Computed values

amorphous As19Ge9S72 / r2SCAN+rVV10 (remark: a learned potential made the glass) / harmonic phonon specific heat at 100 K 0.301 J g⁻¹ K⁻¹ / harmonic phonon specific heat at 150 K 0.390 J g⁻¹ K⁻¹ / harmonic phonon specific heat at 200 K 0.447 J g⁻¹ K⁻¹ / harmonic phonon specific heat at 250 K 0.482 J g⁻¹ K⁻¹ / harmonic phonon specific heat at 300 K 0.505 J g⁻¹ K⁻¹ / harmonic phonon specific heat at 400 K 0.530 J g⁻¹ K⁻¹
MgCd2ZnSe4 in I-4 / r2SCAN+rVV10 and r2SCAN / elastic stiffness constant C16 -0.1 GPa
Ba₃MgZn₈ in No. 156 / r²SCAN (remark: elastically unstable) / elastic stiffness constant C11 31.5 GPa / elastic stiffness constant C12 18.0 GPa / elastic stiffness constant C13 20.3 GPa / elastic stiffness constant C33 92.2 GPa / elastic stiffness constant C44 -5.5 GPa / elastic stiffness constant C14 -7.6 GPa
GeSi₂Te₃ in No. 160 / optB86b-vdW / magnetic moment per atom 0.0 μB/atom
Rb₂CdF₂Cl₂, (100) surface slab, approximately 9 Å thick, indexed in the ordered unit cell, with Hg on the outermost Cd sites / vdW-DF-cx / calculated band-gap energy 3.2 eV
GdAsO₃ in No. 14 / r²SCAN / μ0M 1.26 T
Mo₂WAl in No. 225 / HSE06 / formation energy from the elements 0.0 eV/atom
Sc₄RuIr₃ in No. 139 / r²SCAN / spectral reflectance R(λ) at 450 nm 35 % / spectral reflectance R(λ) at 550 nm 48 % / spectral reflectance R(λ) at 633 nm 62 % / spectral reflectance R(λ) at 650 nm 64 %
CsBi₂ in No. 227, lattice fixed to that of RbBi₂ / MACE-MPA-0 (machine-learned potential) / aggregate compressional wave velocity VP 2.579 km/s / speed of sound (shear waves, polycrystal) 1.261 km/s / Debye temperature derived from elastic moduli 125.3 K [expt.: unstrained CsBi2 (Fd-3m): Debye temperature 123 K (single crystal, calorimetric, low-temperature specific heat)]
CaBi in No. 194, (0001) biaxial strain, ε = -0.8% / r2SCAN+SOC / volume 34 A^3/atom
Na₂CO₃·10H₂O in No. 9 / r2SCAN+rVV10 shifted to the HSE06 gap / photon energy hν at the 1 per micron onset of direct absorption 7.63 eV / calculated absorption edge offset above Eg 1.27 eV / photon energy hν at the 10 per micron onset of direct absorption 8.35 eV / direct absorption coefficient at 589 nm 0.00 per μm / photovoltaic efficiency limit of a 0.5 μm film from direct optical transitions 0.0 %
KV₄(P₄O₁₃)(PO₄)(P₂O₇) in No. 2 / r2SCAN+U / Vzz at the K nucleus 1.78 ×10²¹ V/m² / asymmetry parameter η of the K EFG tensor 0.87 / magnitude of e²qQ/h at the K site 2.59 MHz / max. NQR freq. (K) 1.45 MHz
Sr₃MoO₆ in No. 148 / r²SCAN / elastic stiffness constant C11 167 GPa / elastic stiffness constant C12 69.2 GPa / elastic stiffness constant C13 77.5 GPa / elastic stiffness constant C33 137 GPa / elastic stiffness constant C44 31.7 GPa / elastic stiffness constant C14 -0.9 GPa
BaSrOTe in P4/nmm / r2SCAN+rVV10 / energy above the ground-state hull 46 meV atom⁻¹ / crystal binding energy relative to isolated atoms 4.91 eV/atom / crystallographic density Dx 5.24 g cm⁻³ / SOC-corrected formation energy -2.529 eV/atom
LaAg₂SnGe in No. 107 / r²SCAN / elastic stiffness constant C11 127 GPa / elastic stiffness constant C12 48.7 GPa / elastic stiffness constant C13 60.5 GPa / elastic stiffness constant C33 120 GPa / elastic stiffness constant C44 47.3 GPa / elastic stiffness constant C66 34.1 GPa
CaLaMg₂Sn₂ in No. 164 / r²SCAN / 5p-projected electron count per Sn site in the occupied bands 3.9 / occupied Sn 5p band center relative to the Fermi level -2.37 eV